When Mg2BeN2 in P21/c is calculated with DFT-r2SCAN, the average volume per atom is 10.6 Å³/atom.
We ran DFT-PBEsol on CsAu in Pm-3m (uniaxial [001] strain of -2.4%) and found that its harmonic average of the effective mass of holes over crystal directions is 0.132 m_e, its ΔE vs. the undeformed cell is 0.955 meV/atom and its applied uniaxial stress (σ > 0 for tension) is -0.342 GPa.
We ran DFT-r2SCAN on Y2Mn2GaGe3 in I-4m2 and found that its largest atomic magnetic moment is 3.53 Bohr magnetons, its Js is 0.00 T, its Fermi-level spin polarization magnitude is 0.0 % and its FM stabilisation energy against the most favourable competing order is -52 meV per magnetic atom.
When MgSn2F6 in P21/c is calculated with a learned potential, quasi-harmonic to first order, on a structure that the potential relaxed and DFT didn't, the average linear thermal expansion coefficient at 300 K (machine-learning potential) is 29.9 ×10⁻⁶ K⁻¹, the Grüneisen γ (300 K, ML potential) is 0.54 and the (∂P/∂T)_V at 300 K from a machine-learned interatomic potential is 1.04 MPa/K.
When SnHfO4 in P-421m is calculated with DFT-r2SCAN, the harmonic average of the effective mass of holes over crystal directions is 1.705 m_e.
When BPSe4 in I222 is calculated with rev-vdW-DF2, the ΔHf is -0.01 eV atom⁻¹.
We ran optB88-vdW on a sheet of TiSe2 (2L, θ = 180°, Se atop Ti) and found that its D(E) averaged from about 0.2 eV below to about 0.2 eV above EF is 0.297 states/eV per atom.
When VO2(M1) in P21/c is calculated with DFT-r2SCAN, the calculated E_gap is 0.00 eV. When it is measured, the band gap is 0.7 eV (300 K).
When ordered Ga0.8Al0.2As in I-4m2 is calculated with DFT-HSE06, the calculated E_gap is 1.59 eV. As measured, Ga0.8Al0.2As (alloy, F-43m) has a band gap of 1.7 eV (film, host layers of quantum well solar cell).
When CaSiBr in P63/mmc is calculated with r2SCAN+rVV10, the ρ is 3.16 g cm⁻³, the cohesive energy is 4.11 eV atom⁻¹ and the density of states at the Fermi level is 0.23 per eV per atom.
When BaAg2SiSe4 in I222 is calculated with DFT-HSE06, the calculated E_gap is 1.22 eV. Experimentally, BaAg2SiSe4 (tetragonal, I-42m) has a band gap of 1.83 eV.
When MnP in Fm-3m is calculated with DFT-r2SCAN, the ρ is 4.57 g cm⁻³, the cohesive energy is 3.77 eV atom⁻¹ and the density of states at the Fermi level is 0.336 per eV per atom. When MnP (Pnma) is measured, the density is 5.706 g/cm³ (X-ray).
We ran DFT-r2SCAN on Y2AlH2 in I4/mmm and found that its ħω_p (r²SCAN) is 3.84 eV, its ρ(300 K) for 8 nm × 8 nm wire from r2SCAN is 34.6 μΩ-cm, its phonon-limited resistivity at 77 K from the Ziman formula (r2SCAN) is 3.01 μΩ-cm, its temperature coefficient of resistivity (TCR) due to electron-phonon scattering at 300 K, calculated with r2SCAN is 0.386 % per K, its electron momentum relaxation time at 300 K (Drude model) is 17.0 fs and its resistivity ratio of the least conductive to the most conductive direction at the r2SCAN level is 1.47.
When anatase (TiO2) is calculated with DFT-PBEsol, the C33 is 194.0 GPa, the C44 is 47.13 GPa, the Poisson's ratio (Hill) is 0.362, the vL (polycrystal) is 8.300 km/s, the shear sound speed (polycrystalline) is 3.857 km/s and the elastic-constant Debye temperature TD is 575.8 K. Experiment gives TiO2 (P42/mnm) a longitudinal speed of sound of 9.26 km/s (Voigt-Reuss-Hill average of measured elastic constants). Experiment gives TiO2 (rutile, P42/mnm) a Poisson's ratio of 0.27 (isotropic average), a transverse speed of sound of 5.4 km/s (single crystal) and a Debye temperature of 780.1 K (298 K, from elastic constants, Hill average of single-crystal elastic constants, ultrasonic pulse).
We ran rev-vdW-DF2 on InP (uniaxial [001] strain of -3%) (remark: doubtful: the gap is so narrow that the bands may be inverted) and found that its electron band mass is 0.03 m_e. Measurements on unstrained InP (F-43m) find an electron mass of 0.077 m_e (at Γ).
When pyrite-type CoPS is calculated with DFT-r2SCAN, the average volume per atom is 13.2 Å³/atom.
When ordered ZrNI0.5Cl0.5 in P2/m is calculated with HSE06 with spin-orbit coupling, the calculated E_gap is 1.92 eV.
We ran DFT-HSE06 on IO3 in C2/m and found that its calculated E_gap is 3.34 eV.
When NbVO5 in Cmcm is calculated with DFT-r2SCAN, the average volume per atom is 16.8 Å³/atom.
We ran DFT-HSE06 on Mg6SbPN2 in I4/mmm and found that its calculated minimum direct band gap is 1.63 eV and its calculated Eg (with SOC) is 1.55 eV.
We ran DFT-PBEsol on rock-salt LiCl in Fm-3m and found that its calculated E_gap is 6.33 eV. Experiment gives LiCl (Fm-3m) a band gap of 9.5 eV (approximate, exciton absorption not clearly separated, optical absorption).
We ran PET-OMAD-S (machine-learned potential) on Ta2MoB6 in R-3m (remark: doubtful: the cell and its end members may not have kept one structure) and found that its energy relative to the composition-weighted average of TaB2 and MoB2 in their P6/mmm forms is 3.008 meV/atom.
When Li3BiBrCl5 in P1 is calculated with DFT-r2SCAN, the calculated E_gap is 4.18 eV.
When KAl(SO4)2 in R-3 is calculated with DFT-r2SCAN (remark: without LO-TO splitting), the highest phonon wavenumber at q = 0 (without LO–TO splitting) is 1299 cm^-1.
When K2ZnTe2 in I4/mmm is calculated with DFT-r2SCAN, the magnetic moment is 0.00 μ_B/atom.
When Co8H in Fm-3m (double counting: fixed, kelvin: 600) is calculated with PBEsol+DMFT at 600 K with a fixed double counting, the spectral weight on magnetic ions normalised to the total at the poorer edge of the DMFT energy gap, assigned 0 if there is no gap or a broad band sets it is 0.0 %.
When corderoite (Hg3S2Cl2) is calculated with DFT-HSE06, the ΔHf is -0.52 eV atom⁻¹.
We ran DFT-PBE on Mg2P3O6F7 in R32 and found that its magnetic moment is 0.00 μ_B/atom.
We ran DFT-HSE06 on Li2VOF5 in Imm2 and found that its calculated minimum direct band gap is 5.12 eV.
When NaBa2O in Cmme is calculated with DFT-HSE06, the magnetic moment is 0.00 μ_B/atom.
We ran DFT-r2SCAN on Pa2TiN3 in Immm and found that its magnetic moment is 0.00 μ_B/atom.
When Li6InSb in P4/mmm is calculated with DFT-r2SCAN, the ΔHf is -0.49 eV atom⁻¹.